According to PET-OMat-S (machine-learned potential), trigonal NiFe2 (space group P-3m1) ((11-20) plane strained biaxially by -1%) has a volume of 11.2 Å³ per atom.
At the r²SCAN+D3(BJ) level, orthorhombic W2SSe3 (space group Imm2) shows a volume of 19.9 Å³ per atom.
According to AM05, L21 GaHfNi2 has a volume of 13.5 Å³ per atom. Experiment gives it a volume of 13.81 Å³/atom (diffraction).
At the SevenNet-l3i5 (machine-learned potential) level, CaCdO2 (space group R-3m) shows a volume of 13.9 Å³ per atom.
According to GGA-PBEsol, monoclinic AgBO2 (space group C2/m) has a volume of 12.3 Å³ per atom.
According to r²SCAN+U, tetragonal CrMgSi4O10 (space group P4/ncc) has a volume of 12.1 Å³ per atom.
According to B3LYP, rhombohedral AlGaIn3N5 (space group R3m) ((10-10) plane strained biaxially by +3%) has a volume of 14.5 Å³ per atom.
At the r²SCAN+rVV10 level, rhombohedral Y8BTe4S3 (space group R-3m) shows a volume of 24.6 Å³ per atom.
At the BEEF-vdW level, YTiGe (space group I4/mmm) shows a volume of 21.2 Å³ per atom. In the lab, it shows a volume of 20.85 Å³/atom (diffraction).
At the GGA-PBEsol level, Pb2MgSSe2 (space group Imm2) shows a volume of 24.9 Å³ per atom.
According to LDA, Kr (space group P63/mmc) (at 1.5 GPa) has a volume of 32.9 Å³ per atom.
According to PET-MAD-S 1.6 (machine-learned potential), hexagonal Ti4GeC2P (space group P-6m2) has a volume of 12.9 Å³ per atom.